First-principles data

intermetallic FeRuIr<sub>2</sub> in I4/mmm
functional: DFT (r2SCAN)
mean Bader charge (Fe): 0.77 e
mean Bader charge (Ru): 0.14 e
mean Bader charge (Ir): -0.45 e

intermetallic CrIr<sub>3</sub> in Pm-3m, (111) facet
functional: DFT (r2SCAN)
work function: 5.15 eV

BeP<sub>2</sub> (beryllium phosphide) in C2/c
functional: DFT (r2SCAN)
bulk modulus: 95 GPa

CsGdCdSe<sub>3</sub> (cesium gadolinium cadmium selenide) in Cmcm, evaluated at temperature T = 300 K
functional: r2SCAN+rVV10
median speed (heat carriers along the worst direction): 0.81 km/s
median lifetime (heat carriers along the worst direction): 13 ps

ThAs2 in P4/nmm
functional: DFT (r2SCAN)
net magnetic moment: 0.00 μB/atom

amorphous Hf<sub>0.7</sub>Sr<sub>0.3</sub>O<sub>1.7</sub> deposited on SiGe
functional: dielectric-dependent PBE0
remark: a learned potential made the glass; this method failed its lab check
computed insulator gap: 6.070 eV

Bi<sub>2</sub>S<sub>3</sub> (bismuth sulfide) in R-3m
functional: G0W0@r2SCAN (with r2SCAN's spin-orbit coupling added)
computed least direct gap by G0W0 with spin-orbit coupling: 0.66 eV
computed excess of the least direct gap over the band gap by G0W0 with spin-orbit coupling: 0.00 eV

In3NAs2 in P3m1, +1% biaxial strain in the (10-10) plane
functional: PET-MAD-S 1.6 (machine-learned potential)
lowest optical phonon at the zone centre (negative if imaginary): 37.45 cm⁻¹

Sc3TiRh4 in P4/mmm
functional: DFT (r2SCAN)
remark: metallic, and in good metals electrons carry most of the heat
bulk over shear modulus: 3.55
longitudinal sound speed: 5.28 km/s
transverse sound speed: 2.39 km/s
mean sound speed: 2.70 km/s
Debye temperature: 318 K
minimum lattice thermal conductivity: 0.88 W/(m K)

Pb<sub>3</sub>SnS<sub>4</sub> (lead tin sulfide) in C2/m
functional: PET-OMat-S (machine-learned potential)
volume: 26.5 Å³/atom

Li4MgSeO6 in C2
functional: hybrid DFT (HSE06)
computed band gap: 4.68 eV

rhombohedral ZrCoF<sub>6</sub>
functional: r2SCAN+U
Neel temperature: 2.7 K
mean field temperature: 3.5 K
Curie Weiss temperature: -4.5 K
magnon bandwidth: 0.69 meV
fastest magnon speed: 0.47 km/s

Y<sub>4</sub>GeBi<sub>2</sub> in I-42d
functional: r2SCAN+rVV10
mean Bader basin volume (Y): 18.3 Å³
mean Bader basin volume (Ge): 36.9 Å³
mean Bader basin volume (Bi): 42.0 Å³

Mg<sub>3</sub>ZnO<sub>4</sub> (magnesium zinc oxide) in Cm, point defect Co<sub>Mg</sub>, Wyckoff 2a (0.25, 0, 0.92), at the chemical potential limit that most favors the defect
functional: r2SCAN with HSE06 band edges
formation energy with Fermi level in mid gap: 0.10 eV

Ra<sub>4</sub>RbB<sub>3</sub>N<sub>6</sub> in Im-3m
functional: DFT (r2SCAN)
formation energy: -1.01 eV/atom

trigonal Ni₂CaLiAs₂ in P-3m1
functional: DFT (r2SCAN)
volume: 15.8 Å³/atom

intermetallic ScHf<sub>3</sub>Ti<sub>2</sub> in P-62m
functional: DFT (r2SCAN)
field gradient Vzz (Sc): 2.64 ×10²¹ V/m²
field gradient's asymmetry (Sc): 0.00
quadrupole coupling size (Sc): 14.0 MHz
highest NQR line (Sc): 3.01 MHz
field gradient Vzz (Hf): 11.9 ×10²¹ V/m²
field gradient's asymmetry (Hf): 0.51

BaNiSi2 in R3m
functional: DFT (PBEsol)
computed band gap: 0.00 eV

Ba2LaFeO6 in Fm-3m
functional: r2SCAN+U
distance to the next valence band of its spin: 0.00 eV

TbOsB<sub>4</sub> (terbium osmium boride) in Pbam, Os-189 Mossbauer data
functional: DFT (r2SCAN)
isomer shift against a source of ¹⁸⁹Ir (Os): 0.14 mm/s

orthorhombic MgSiN2 in Pna21, -2.4% uniaxial strain along [100]
functional: DFT (PBEsol)
volume: 10.5 Å³/atom

Ba3Mn2MoO9 in P-3m1
functional: r2SCAN+U
field gradient Vzz (Mn): -0.29 ×10²¹ V/m²
field gradient's asymmetry (Mn): 0.00
quadrupole coupling size (Mn): 2.32 MHz
highest NQR line (Mn): 0.696 MHz
field gradient Vzz (Mo): 0.25 ×10²¹ V/m²
field gradient's asymmetry (Mo): 0.00

Mg<sub>2</sub>TaSe<sub>3</sub> (magnesium tantalum selenide) in P-3m1
functional: DFT (r2SCAN)
density: 6.693 g/cm³
mean distance to the nearest neighbour: 2.677 Å
lattice constant a: 3.645 Å
lattice constant c: 10.06 Å
mean distance from the Se site to its 6 nearest neighbours: 2.691 Å

Ca<sub>3</sub>Pd<sub>2</sub>Si<sub>2</sub> (calcium palladium silicide) in Pbcm
functional: DFT (r2SCAN)
volume: 21.6 Å³/atom

InGa<sub>2</sub>Te<sub>3</sub> (indium gallium telluride) in C2/m, point defect F<sub>Te</sub>, crystallographic site 4i, (x, y, z) = (0.47, 0, 0.68)
functional: r2SCAN+rVV10 with HSE06 band edges
remark: further charges may be stable
transition level above valence band (+1/-1): 0.57 eV
transition level below conduction band (+1/-1): 1.04 eV

Sr<sub>3</sub>Al<sub>2</sub>WO<sub>9</sub> (strontium aluminum tungsten oxide) in P-3m1, evaluated at temperature T = 300 K
functional: DFT (r2SCAN)
frequency below which heat is carried (50%): 91 cm-1
frequency below which heat is carried (90%): 335 cm-1

intermetallic Y<sub>3</sub>AgZn<sub>3</sub> in C2/m
functional: DFT (r2SCAN)
states at the Fermi level: 0.81 per eV per atom

BiMnO<sub>3</sub> (bismuth manganese oxide) in C2/c
functional: r2SCAN+D3
remark: without LO-TO splitting
highest zone-center phonon frequency: 557 cm-1
experiment: highest zone-centre phonon 628 cm⁻¹ (monoclinic distorted perovskite, single crystal, 10 K, infrared reflectivity)

Ca5Au6 in Immm
functional: DFT (r2SCAN)
colour CIELAB (L*): 71
colour CIELAB (a*): 7
colour CIELAB (b*): -3
colour CIELAB (C*): 8

CaMgSe2 in R-3m
functional: derived from diffusion Monte Carlo on cohesion (with LDA's fixed nodes) and from the RPA on formation and cohesion (on r2SCAN's orbitals)
shortfall of the RPA's cohesive energy: 0.25 eV per atom

Zr<sub>2</sub>ScCN<sub>2</sub> in P-3m1, dilute Cu dopant
functional: DFT (r2SCAN)
heat of solution of Cu: 2.84 eV
heat of solution of Cu at saturation: 2.91 eV
change of volume by one atom of Cu: 10.6 Å³
excess of the heat at saturation over that from the element: 0.07 eV

In<sub>3</sub>AlSb<sub>4</sub> (indium aluminum antimonide) in P-43m, point defect Mg<sub>Al</sub>, growth conditions most conducive to defect formation
functional: r2SCAN+rVV10 with HSE06 band edges
formation energy with Fermi level at valence band top (charge 0): 0.60 eV
formation energy with Fermi level at valence band top (charge -1): 0.63 eV